r2SCAN run on orthorhombic Sr3MgIn in Cmcm finished: wavelength of the reflectance dip = 580 nm, reflectance at the dip = 50 %
PBEsol+DMFT run on monoclinic BaPd2Sn2 in C2/m finished: calculated band gap = 0.0 eV
r2SCAN+U run on triclinic SnV3O8 in P1 finished: formation energy relative to the convex hull = 32 meV/atom, density = 5.36 g/cm³, formation energy per atom including spin-orbit coupling = -2.303 eV atom⁻¹
r2SCAN run on cubic NbNiCuZn in F-43m finished: Drude plasma frequency = 2.81 eV, Fermi velocity vF (rms) = 3.38 ×10⁵ m/s, bulk resistivity × electron mean free path = 21.9 ×10⁻¹⁶ Ω m²
r2SCAN run on Mg6Pt5Cu in P2/m finished: elastic constant C44 = 65.9 GPa, elastic constant C55 = 34.8 GPa, elastic constant C66 = 71.7 GPa, elastic constant C15 = -20.7 GPa, elastic constant C25 = 18.3 GPa, elastic constant C35 = -4.7 GPa
PET-OMat-S (machine-learned potential) run on monoclinic HfZrCoAs in P2_1/m finished: G_VRH = 70.77 GPa, Young's modulus (Voigt–Reuss–Hill average) = 181.7 GPa, VRH Poisson's ratio = 0.284, speed of sound (longitudinal, polycrystalline) = 4.952 km s⁻¹, aggregate shear-wave velocity VS = 2.721 km s⁻¹, Debye temperature from elastic wave velocities = 347.6 K
r2SCAN run on orthorhombic Sr2Mg3In4 in Cmce finished: ε′(633 nm) = -13, imaginary part of the dielectric function at 633 nm = 17
r2SCAN run on monoclinic PdPt5Cu6 in P2/m finished: first-neighbor distance r(Pt–Cu) = 2.62 angstrom, first-neighbor distance r(Pd–Cu) = 2.63 angstrom
r2SCAN run on trigonal LiAc3B2O8 in P-3m1 finished: first-neighbor distance r(B–O) = 1.45 angstrom, first-neighbor distance r(Li–O) = 2.14 angstrom, first-neighbor distance r(Ac–O) = 2.38 angstrom
MACE-MPA-0 (machine-learned potential) run on rhombohedral InZn2 in R-3m finished: formation energy per atom = 0.1 eV atom⁻¹
r2SCAN with spin–orbit coupling run on cubic Cs2PoBr6 in Fm-3m, p-type carriers finished: Seebeck coefficient S at room temperature and doping concentration 1e+18 cm⁻³ = 711 μV/K, Seebeck coefficient S at room temperature and doping concentration 1e+19 cm⁻³ = 512 μV/K, Seebeck coefficient S at room temperature and doping concentration 1e+20 cm⁻³ = 313 μV/K, Seebeck coefficient S at room temperature and doping concentration 1e+21 cm⁻³ = 109 μV/K
r2SCAN run on Cr2C in P-31m (remark: metallic, and in good metals electrons carry most of the heat) finished: Pugh's ratio B/G = 1.28, longitudinal wave velocity = 7.23 km s⁻¹, transverse sound velocity = 4.48 km s⁻¹, average acoustic velocity = 4.94 km s⁻¹, Debye temperature (ΘD) = 673 K, minimal lattice thermal conductivity (k_min) = 1.9 W m⁻¹ K⁻¹
r2SCAN+rVV10 run on tetragonal KBiSnCl6 in P4_2nm, 119Sn Mössbauer spectroscopy finished: δIS (Sn, rel. to CaSnO3 or SnO2) = 4.33 mm/s, Mössbauer quadrupole splitting of tin = 0.18 mm/s, Vzz(Sn) = -2.17 ×10²¹ V/m², ηQ(Sn) = 0.04
HSE06 run on rhombohedral yttrium oxyfluoride, H diffusing interstitially, 1+ charge state (remark: this method missed its lab check) finished: ΔEm for migration in the (0 0 1) plane = 0.37 eV
r2SCAN+D3(BJ) run on C4H5N3Se in P-1, at 4.5 GPa finished: lattice parameter a = 6.155 angstrom, cell parameter along the b axis = 6.226 angstrom, lattice constant c = 6.458 angstrom, density = 2.487 g/cm³, average distance from each atom to its closest neighbor = 1.184 angstrom, minimum first-shell distance around N = 1.030 angstrom
LDA run on monoclinic At2Br in C2 finished: softest optical mode frequency at q = 0 (negative if unstable) = 18.02 cm^-1
r2SCAN run on orthorhombic KGdFeO3 in Cmcm finished: magnetic ordering (Curie) temperature = 83 K, MFA critical temperature Tc = 185 K, ΘCW = -154 K, spin wave stiffness D = 31 meV Å², A_exch = 0.36 pJ/m
HSE06 run on trigonal CeSiBO5 in P3_1 finished: volume per atom = 11 Å³ per atom [expt.: volume 11.34 Å³/atom (diffraction)]
r2SCAN run on Zr2Ti3Rh in R-3m finished: Vzz(Zr) = 6.58 ×10²¹ V/m², ηQ(Zr) = 0.00, absolute value of the nuclear quadrupole coupling constant of zirconium = 28.0 MHz, highest ν_NQR(Zr) = 8.40 MHz, Vzz(Ti) = -1.77 ×10²¹ V/m², ηQ(Ti) = 0.84
r2SCAN run on Ba4Tm6O13 in Iba2 finished: density = 7.66 g/cm³, energy above the convex hull of competing phases = 73 meV/atom
r2SCAN, intrinsic part, bands filled at 300 K run on orthorhombic CdBi2 in Pnnm finished: r2SCAN spin Hall conductivity with spin polarization parallel to the spin current = 142 ħ/e S/cm, σSH (r2SCAN) = 896 ħ/e S/cm
r2SCAN run on orthorhombic CaCu4Si2 in Cmmm finished: Ca 3d PDOS at EF (states/eV/Ca atom) = 0.34, Cu 3d PDOS at EF (states/eV/Cu atom) = 0.10, Si 3p PDOS at EF (states/eV/Si atom) = 0.38
HSE06 run on monoclinic SrPbSiS4 in P2_1/m finished: calculated minimum direct energy gap = 3.46 eV, calculated band gap in the presence of spin-orbit coupling = 2.93 eV, calculated SOC-corrected minimum direct gap = 3.09 eV
r2SCAN run on tetragonal La2Au3Ga4Al in P-4m2 finished: absolute value of the nuclear quadrupole coupling constant of aluminum = 7.96 MHz, highest ν_NQR(Al) = 2.39 MHz
r2SCAN run on monoclinic Pd8Cu2In in C2/m finished: ρ × λ (worst axis) = 16.8 ×10⁻¹⁶ Ω m²
r2SCAN+U+rVV10 run on TiVO4 in C2/m finished: density = 3.86 g/cm³, energy above the convex hull of competing phases = 22 meV/atom
r2SCAN+rVV10 run on hcp magnesium metal in P6_3/mmc finished: magnetic moment per atom = 0.0 μB/atom
r2SCAN0 run on hexagonal close-packed zinc finished: lattice parameter a = 2.613 angstrom, lattice constant c = 5.001 angstrom [expt.: a = 2.66, c = 4.94 Å (hcp, 298 K)]
r2SCAN+rVV10 run on rhombohedral K3Pm3ZrS8 in R-3m (remark: 4f levels left out) finished: formation energy relative to the convex hull = 19 meV/atom, density = 3.58 g/cm³
r2SCAN+U run on TiAlO3 in P-1, substitutionally disordered alloy finished: volume per atom = 10 Å³ per atom
r2SCAN run on rhombohedral Ga3AlO6 in R-3, Al 2p, reference: aluminium, in space group 225 finished: electron binding energy with the valence band edge Ev taken as zero = 71.88 eV, BE shift = -0.82 eV, core-level binding energy shift due to initial-state effects = -3.06 eV, BE shift due to core-hole screening = 2.24 eV
r2SCAN+rVV10 run on rhombohedral Rb4Ce3PrS8 in R-3m finished: energy separation between the spin-up and spin-down valence band maxima = 0.03 eV, CBM offset between the two spin channels = 0.03 eV